DFT results

According to r²SCAN, Ca2Rh5AlB2 (P4/mbm, No. 127) has a convex hull distance ΔE_hull of 4 meV per atom, a cohesive energy per atom of 5.46 eV atom⁻¹, a density of states at the Fermi energy of 0.29 per eV per atom, a bare Sommerfeld coefficient of 6.9 mJ/(mol K²) and a calculated density of 7.75 g/cm3.
At the r²SCAN level, MgPd4Sb (Cmmm, No. 65) shows a convex hull distance ΔE_hull of 56 meV per atom, a cohesive energy per atom of 3.96 eV atom⁻¹, a density of states at the Fermi energy of 0.31 per eV per atom, a bare Sommerfeld coefficient of 4.38 mJ/(mol K²), a calculated density of 9.84 g/cm3 and a ΔEf with SOC of -0.506 eV atom⁻¹.
According to r²SCAN, Zr5TiZn6 (Cmmm, No. 65) has a convex hull distance ΔE_hull of 15 meV per atom, a cohesive energy per atom of 3.79 eV atom⁻¹, a density of states at the Fermi energy of 0.18 per eV per atom, a bare Sommerfeld coefficient of 5.2 mJ/(mol K²) and a calculated density of 6.95 g/cm3.
At the r²SCAN level, Hf3BSe3 (P21/m, No. 11) shows a convex hull distance ΔE_hull of 3 meV per atom, a cohesive energy per atom of 6.04 eV atom⁻¹, a density of states at the Fermi energy of 0.21 per eV per atom, a bare Sommerfeld coefficient of 3.50 mJ/(mol K²), a calculated density of 9.23 g/cm3 and a ΔEf with SOC of -1.339 eV atom⁻¹.
At the r²SCAN level, Ca4Pd7Au6 (Im-3m, No. 229) shows a convex hull distance ΔE_hull of 40 meV per atom, a cohesive energy per atom of 3.98 eV atom⁻¹, a density of states at the Fermi energy of 0.26 per eV per atom, a bare Sommerfeld coefficient of 10.4 mJ/(mol K²), a calculated density of 10.72 g/cm3 and a ΔEf with SOC of -0.595 eV atom⁻¹.
According to r²SCAN+rVV10, lanthanum tritelluride (LaTe3) (Cmcm, No. 63) has a convex hull distance ΔE_hull of 0.0 meV per atom, a cohesive energy per atom of 4.19 eV atom⁻¹, a density of states at the Fermi energy of 0.20 per eV per atom, a bare Sommerfeld coefficient of 1.84 mJ/(mol K²), a calculated density of 6.70 g/cm3 and a ΔEf with SOC of -1.251 eV atom⁻¹. As measured, it has a Sommerfeld coefficient of 1.1 mJ/(mol K²) (with the Fermi surface partly gapped by charge-density waves, from 1.9 to 3.7 K, from the heat capacity, on a single crystal) and a density of 6.88 g/cm³ (orthorhombic (pseudotetragonal)).
At the r²SCAN level, YPd5Au2 (I4/mmm, No. 139) shows a convex hull distance ΔE_hull of 17 meV per atom, a cohesive energy per atom of 4.43 eV atom⁻¹, a density of states at the Fermi energy of 0.35 per eV per atom, a bare Sommerfeld coefficient of 6.56 mJ/(mol K²), a calculated density of 12.61 g/cm3 and a ΔEf with SOC of -0.494 eV atom⁻¹.
At the r²SCAN+U+rVV10 level, AgMnBr4 (C2/m) shows a convex hull distance ΔE_hull of 25 meV per atom, a density of states at the Fermi energy of 0.51 per eV per atom, a bare Sommerfeld coefficient of 7.26 mJ/(mol K²) and a calculated density of 4.97 g/cm3.
At the r²SCAN level, Mg5Zn4 (C2/m) shows a convex hull distance ΔE_hull of 76 meV per atom, a cohesive energy per atom of 1.64 eV atom⁻¹, a density of states at the Fermi energy of 0.33 per eV per atom, a bare Sommerfeld coefficient of 6.93 mJ/(mol K²) and a calculated density of 3.70 g/cm3.
At the r²SCAN level, CaFe12B6 (R-3m, No. 166) shows a convex hull distance ΔE_hull of 92 meV per atom, a cohesive energy per atom of 5.15 eV atom⁻¹, a density of states at the Fermi energy of 0.51 per eV per atom, a bare Sommerfeld coefficient of 23.0 mJ/(mol K²) and a calculated density of 6.43 g/cm3.
According to r²SCAN, Ba5Au6 (Cmmm, No. 65) has a convex hull distance ΔE_hull of 3 meV per atom, a cohesive energy per atom of 3.59 eV atom⁻¹, a density of states at the Fermi energy of 0.60 per eV per atom, a bare Sommerfeld coefficient of 15.6 mJ/(mol K²), a calculated density of 8.67 g/cm3 and a ΔEf with SOC of -0.782 eV atom⁻¹.
At the r²SCAN level, trimanganese silicide (Mn3Si) (Pmm2, No. 25) shows a convex hull distance ΔE_hull of 121 meV per atom, a cohesive energy per atom of 3.75 eV atom⁻¹, a density of states at the Fermi energy of 0.64 per eV per atom, a bare Sommerfeld coefficient of 6.08 mJ/(mol K²) and a calculated density of 6.18 g/cm3. Measurements on Mn3Si (Fm-3m) find a Sommerfeld coefficient of 68.8 mJ/(mol K²) (roughly, at low temperatures, from the heat capacity, on a polycrystal). Measurements on Mn3Si (high temperature form) find a density of 6.6 g/cm³ (pycnometry).